Computed values

We ran r²SCAN+U on the Ca_Mo + Mo_Ca antisite pair in perovskite CaMoO3 (charge: 0) and found that its energy to exchange two nearby atoms is 2.02 eV.

When a neutral vacancy on the tungsten sublattice in cubic Ba2NbO6W in Fm-3m, cubic (under tungsten-rich conditions) is calculated with r²SCAN+U, the change of net moment is 4 μB.

In the lab, O2Sr (I4/mmm) shows a volume of 13.76 Å³/atom (diffraction). We ran RPBE on tetragonal O2Sr in I4/mmm, tetragonal and found that its volume is 15.4 Å³/atom.

We ran HSE on orthorhombic K2SnZn in Cmcm, orthorhombic and found that its volume is 36.3 Å³/atom.

We ran PBEsol+DMFT at 600 K with a fixed double counting, paramagnetic on cubic AuMoTi2 in Fm-3m, cubic (double counting: fixed, bands: pbesol, kelvin: 600) and found that its paramagnet's gap by DMFT is 0.0 eV, its mass enhancement by DMFT is 1.14, its electronic heat capacity coefficient γ by DMFT, per formula unit is 10.9 mJ/(mol K²), its paramagnet's largest lasting local moment along one axis by DMFT is 0.12 μB and its largest instantaneous local moment along one axis by DMFT is 1.69 μB.

Experimentally, PtSb2 (Pa-3) has a = 6.43 Å (300 K). We ran SCAN on geversite (PtSb2) and found that its lattice constant a is 6.460 Å.

When valence-band holes in monoclinic Bi3InSe8Sn2 in C2/m, monoclinic is calculated with r²SCAN + SOC (remark: The undoped crystal's own electrons and holes change the coefficient by 10 μV/K or more up to 10²⁰ per cm³ at 300 K, up to 10²⁰ at 600 K and up to 10²¹ at 900 K, and the second set's often at heavier doping and lower temperature too. Those values, of which some even have their sign reversed, hang on the gap, and on giving electrons and holes the same relaxation time. r2SCAN usually makes a gap too narrow. HSE06 gives these bands a gap of 0.08 eV), the highest power factor over relaxation time (900 K) is 21 ×10¹⁰ W/(m K² s).

We ran HSE on the (001) face of tetragonal AgAsIn2Te2 in I-4m2, tetragonal (half a layer of Ag termination above Te, from the bulk band edges) and found that its surface ionization energy is 5.07 eV.

When rhombohedral F6NiPt in R-3, rhombohedral is calculated with r²SCAN+U, the electrons per atom (filled shells, Ni 3d) is 8.1, the band centre from the valence band top (filled shells, Ni 3d) is -2.28 eV, the electrons per atom (filled shells, Pt 5d) is 7.4, the band centre from the valence band top (filled shells, Pt 5d) is -3.20 eV, the electrons per atom (filled shells, F 2p) is 5.6 and the band centre from the valence band top (filled shells, F 2p) is -3.73 eV.

We ran r²SCAN+rVV10 on orthorhombic W2C(010) on a monoclinic Ta2O5(110) substrate (remark: this method failed a lab check: work of separation) and found that its work of separation is 2.08 J/m².

When tetragonal BaWO4(001) on a tetragonal BaO2(001) substrate is calculated with r²SCAN+rVV10, the work of separation is 0.735 J/m², the shortest distance across is 2.73 Å and the interface dipole is 0.564 eV.

We ran r²SCAN on orthorhombic O2Sc2Se in Immm, orthorhombic and found that its theoretical smallest direct gap is 2.989 eV.

We ran PBEsol+DMFT on MnTe2 in P-3m1 and found that its largest lasting moment of a d shell in the paramagnet is 3.320 μB and its largest instantaneous moment of a d shell is 3.515 μB.

We ran r²SCAN on K2Na2Sm4Nb2O13 in C2/c and found that its electrons per atom (filled shells, O 2p) is 4.9 and its band centre from the valence band top (filled shells, O 2p) is -1.72 eV.

We ran r²SCAN on hexagonal AgGa3Y2 in P6_3/mmc, hexagonal and found that its states at the Fermi level per eV per atom of its element (Y 4d) is 0.74, its states at the Fermi level per eV per atom of its element (Ag 4d) is 0.077, its states at the Fermi level per eV per atom of its element (Ga 4s) is 0.017 and its states at the Fermi level per eV per atom of its element (Ga 4p) is 0.24.

When tetragonal Li2MnSe4Sn in I-4, tetragonal (biaxially strained by +3% in the (001) plane, cell otherwise fixed) is calculated with r²SCAN, the highest zone-centre vibration of the computed cell is 307.6 cm⁻¹, the largest spin moment on one atom is 4.453 μB, the energy relative to the unstrained cell is 9.145 meV/atom and the mean in-plane stress, positive in tension is 1.796 GPa.